Computed values

At the r²SCAN+rVV10 level, ReHfS$_{2}$Se$_{2}$ in P-3m1 (remark: doubtful; without LO-TO splitting) shows a maximum zone-center phonon frequency (no LO-TO splitting) of 335 cm⁻¹. According to r²SCAN+rVV10, PtSe$_{2}$F in P-1 (300 K) has a median group speed of heat-carrying modes in the direction of best heat conduction of 2.0 km/s and a median relaxation time τ of the heat carriers in the direction of maximum thermal conductivity of 12 ps. According to r²SCAN, NbV2Ga4 in I4/mmm has a log-log slope of magnetic moment versus volume of 2.19 and a B of 136 GPa. According to r²SCAN, IrNaKF$_{6}$ in P312 has a V$_{zz}$(K) of -1.03 ×10²¹ V/m², a (V$_{xx}$ − V$_{yy}$)/V$_{zz}$ at the K site of 0.00, a K quadrupolar coupling magnitude of 1.50 MHz, a maximum potassium nuclear quadrupole resonance (NQR) frequency of 0.751 MHz, a V$_{zz}$(Na) of 0.67 ×10²¹ V/m² and a (V$_{xx}$ − V$_{yy}$)/V$_{zz}$ at the Na site of 0.00. At the r²SCAN level, Au$_{3}$Zr$_{5}$ in P6$_{3}$/mcm shows a Drude plasma frequency of 2.42 eV, a root mean square (RMS) electron velocity on the Fermi surface of 2.35 ×10⁵ m/s, an interconnect figure of merit ρλ of 24.1 ×10⁻¹⁶ Ω m², an ω$_{p}$,min of 1.48 eV, a highest plasma frequency ω$_{p}$ in any direction of 3.63 eV and an electrical resistivity times electron mean free path (ρ·λ) for transport along the best axis of 12.7 ×10⁻¹⁶ Ω m². According to r²SCAN+rVV10, amorphous HZO (Zr:Hf = 86:14) (remark: a learned potential made the glass) has a mass density (ρ) of 6.06 g cm⁻³. At the r²SCAN+rVV10 level, C17H38N4O3 in P1 shows a modulus of rigidity (G) of 4.1 GPa, a Young's modulus of 10.6 GPa, a Poisson ratio of 0.30, a calculated density of 1.19 g cm⁻³, a B of 7.3 GPa and an elastic anisotropy index Aᵁ of 2.7. According to r²SCAN, monoclinic In₄HgSeTeS in No. 6 ((2+2) SL) has a ΔE$_{f}$ of -0.37 eV/atom. At the r²SCAN+rVV10 level, Sr$_{2}$SiTe$_{2}$S$_{2}$ in P2$_{1}$/m (300 K) shows a 50% quantile of the κ$_{L}$-weighted phonon frequency distribution of 32 cm⁻¹ and a 90% quantile of the κ$_{L}$-weighted phonon frequency distribution of 123 cm⁻¹. At the r²SCAN level, Ru$_{2}$Sc$_{3}$Mg in P4/mmm shows an a-axis length of 3.236 Å and a unit-cell parameter c of 10.84 Å. At the r²SCAN level, HfSrP$_{2}$ in R-3m shows a mean atomic volume of 22.7 Å3/atom. According to r²SCAN+rVV10, Bi$_{3}$Ba$_{6}$O$_{2}$ in I4/mmm has a Drude plasma frequency of 1.58 eV, a root mean square (RMS) electron velocity on the Fermi surface of 2.45 ×10⁵ m/s, an interconnect figure of merit ρλ of 55.6 ×10⁻¹⁶ Ω m², an ω$_{p}$,min of 0.30 eV, a highest plasma frequency ω$_{p}$ in any direction of 1.92 eV and an electrical resistivity times electron mean free path (ρ·λ) for transport along the best axis of 37.5 ×10⁻¹⁶ Ω m². According to HSE, rubidium germanide in P-62m has a calculated lowest direct bandgap of 1.682 eV. At the DD-RSH-CAM level, S$_{O}$ in B-tantalum pentoxide (8f (0.11, 0.45, 0.97)) (remark: further charges may be stable) shows an E(0/+4) - E$_{VBM}$ of 3.37 eV, an E$_{CBM}$ - E(0/+4) of 2.33 eV, an acceptor ionization energy (-1/0) of 5.03 eV and an E$_{CBM}$ - E(-1/0) of 0.68 eV. According to r²SCAN+rVV10, La$_{6}$Ge$_{2}$Se$_{3}$S in C2/m has a S quadrupolar coupling magnitude of 1.97 MHz and a maximum sulfur nuclear quadrupole resonance (NQR) frequency of 0.997 MHz. Measurements on LaPO4 (P21/c) find a = 6.839, b = 7.075, c = 6.508 Å (monazite, P21/n setting, powder XRD, on the paper's own axes). According to HSEsol, LaPO4 in P21/c has an a-axis length of 6.446 Å, a cell parameter along the b axis of 7.036 Å, a unit-cell parameter c of 8.211 Å and a beta of 126.27 deg. At the GGA-PBEsol level, CdInSbTe in R3m shows a ΔE$_{f}$ of -0.21 eV/atom. At the r²SCAN level, ZnPdIr$_{2}$Mg$_{2}$Y$_{3}$ in Amm2 shows an unscreened free-carrier plasma energy ħω_p of 3.39 eV, a minimum unscreened plasma energy over polarizations of 3.03 eV, a lowest plasmon energy of 13.02 eV, a plasmonic quality factor −ε$_{1}$/ε$_{2}$ at 633 nm of 0.35, a solar absorptance at zero transmittance of 38 % and a visible light transmittance of a 10 nm film of 26 %. At the r²SCAN level, NdRbO$_{2}$ in R-3m (300 K) shows a κ-weighted median phonon group velocity for transport along the least conductive direction of 1.5 km/s and a median phonon scattering time for heat-carrying modes in the direction of poorest heat conduction of 10 ps. At the r²SCAN level, Y5SnGe2 in I4/mcm shows a ⟨q$_{Bader}$⟩(Y) of 1.42 e, a ⟨q$_{Bader}$⟩(Sn) of -2.43 e and a ⟨q$_{Bader}$⟩(Ge) of -2.18 e. According to r²SCAN, ZnBa$_{3}$O in Pm-3m has a density of electronic states g(E) within roughly 0.2 eV on either side of the Fermi level of 0.940 states/eV per atom, an intraband plasma frequency ω$_{p}$ (isotropic average) of 3.538 eV and a directionally averaged resistivity–mean free path product of 18.12 10⁻¹⁶ Ω m². According to r²SCAN+rVV10, a film of face-centered cubic Al(100) on face-centered cubic Ac(100) has an interfacial work of separation of 1.95 J m⁻², a shortest interfacial contact distance of 3.39 Å and a Φ(Al) − Φ(Ac) of 1.63 eV. According to r²SCAN, Ti2PdAl in P4/mmm has a log-log slope of magnetic moment versus volume of 0.81 and a B of 138 GPa. According to r²SCAN, ThCuSi in P-6m2 has a V$_{zz}$(Th) of -6.86 ×10²¹ V/m², a (V$_{xx}$ − V$_{yy}$)/V$_{zz}$ at the Th site of 0.00, a Th quadrupolar coupling magnitude of 516 MHz, a maximum thorium nuclear quadrupole resonance (NQR) frequency of 155 MHz, a V$_{zz}$(Cu) of 4.65 ×10²¹ V/m² and a (V$_{xx}$ − V$_{yy}$)/V$_{zz}$ at the Cu site of 0.00.